L10 PdPt (P4/mmm) / PET-MAD-S 1.6 (machine-learned potential) / volume: 15 Å³/atom
CrB-type calcium monosilicide (Cmcm) / RPBE / volume: 24 Å³/atom [measured: volume 24.22 Å³/atom (diffraction)]
rhombohedral Mn5O8 (manganese oxide) (R-3m) / r2SCAN / volume: 10 Å³/atom [measured: Mn5O8 (C2/m): volume 10.42 Å³/atom (diffraction)]
calcite-type aluminum orthoborate (R-3c) / PET-MAD-S 1.6 (machine-learned potential) / volume: 8 Å³/atom [measured: volume 7.91 Å³/atom (diffraction)]
4H-elemental silver (P63/mmc), relaxed from P63/mmc / EAM (force field) / volume: 17 Å³/atom [measured: volume 18.04 Å³/atom (diffraction)]
orthorhombic tin monoselenide (Pnma) / optB86b-vdW / volume: 27 Å³/atom [measured: SnSe (Fm-3m): volume 27.27 Å³/atom (diffraction)]
rock-salt cadmium(II) oxide, +1.5% isotropic strain within the (111) plane / PBE+D3(BJ) / volume: 14 Å³/atom [measured: unstrained CdO (Fm-3m): volume 12.95 Å³/atom (diffraction)]
pyrochlore yttrium dititanate / r2SCAN / volume: 12 Å³/atom [measured: volume 11.70 Å³/atom (293 K, diffraction)]
cubic LaIr4Sn12 intermetallic (Im-3) / r2SCAN / volume: 25 Å³/atom
tetragonal In2PN (P-4m2) / revTPSS / volume: 20 Å³/atom
tetragonal MgInGaTe4 (magnesium indium gallium telluride) (I-4) / r2SCAN+rVV10 / volume: 33 Å³/atom
tetragonal Na2Li intermetallic (I4/mcm) / r2SCAN / volume: 33 Å³/atom
α-quartz silicon dioxide, +1.2% isotropic strain within the (0001) plane / PET-OMAD-S (machine-learned potential) / volume: 13 Å³/atom [measured: unstrained SiO2 (P3221): volume 13.03 Å³/atom (diffraction)]
monoclinic CaCoF4 (calcium cobalt fluoride) (P2/c) / PBE+U / volume: 13 Å³/atom
Lu3InC (Pm-3m) / PET-OMAD-S (machine-learned potential) / volume: 21 Å³/atom
Ba3Pt2Bi2I (R-3m) / r2SCAN+rVV10 / volume: 34 Å³/atom
LiHoS2 (R-3m) / r2SCAN+rVV10 / volume: 20 Å³/atom
2H-cadmium(II) iodide / r2SCAN+rVV10 / volume: 36 Å³/atom [measured: CdI2 (P3m1): volume 35.47 Å³/atom (diffraction)]
cubic antiperovskite Ca3NSb, uniaxial strain ε = -1.6% along [001] / RPBE / volume: 24 Å³/atom [measured: unstrained Ca3NSb (Pm-3m): volume 22.87 Å³/atom (diffraction)]
rutile SnO2 (P42/mnm), at 3 GPa / PBEsol / volume: 12 Å³/atom [measured: SnO2 (P42/mnm) at ambient pressure: volume 11.92 Å³/atom (diffraction)]
orthorhombic lead bromofluoride (PbBrF) (Pnma) / r2SCAN+rVV10 / volume: 23 Å³/atom [measured: PbBrF (P4/nmm): volume 22.10 Å³/atom (diffraction)]
tetragonal LaB2C2 (P4/mbm) / LDA / volume: 11 Å³/atom [measured: volume 11.55 Å³/atom (diffraction)]
trigonal Mo2TaC2N (P-3m1) / PBE / volume: 11 Å³/atom
cubic La3Sb (lanthanum antimonide) (Pm-3m) / r2SCAN / volume: 31 Å³/atom
cubic CrSeI (F-43m) / r2SCAN+rVV10 / volume: 27 Å³/atom
Ba3SiO5 (I4/mcm) / PBE / volume: 17 Å³/atom [measured: volume 16.62 Å³/atom (diffraction)]
orthorhombic Li7Ag2Bi3 intermetallic (Imm2) / r2SCAN / volume: 19 Å³/atom
rock-salt tin arsenide / r2SCAN / volume: 24 Å³/atom
CaCN2 (R-3m), at 10 GPa / r2SCAN / volume: 13 Å³/atom [measured: CaCN2 (R-3m) at ambient pressure: volume 14.54 Å³/atom (diffraction)]
rhombohedral NaLiTa2O6 (sodium lithium tantalum oxide) (R3), non-spin-polarized / r2SCAN / volume: 12 Å³/atom
monoclinic BiSbTeSe2 (P21/m) / r2SCAN+rVV10 / volume: 30 Å³/atom
tetragonal KLiTe (potassium lithium telluride) (P4/nmm), uniaxial strain ε = +1% along [001] / PET-OMat-S (machine-learned potential) / volume: 31 Å³/atom [measured: unstrained KLiTe (P4/nmm): volume 30.12 Å³/atom (diffraction)]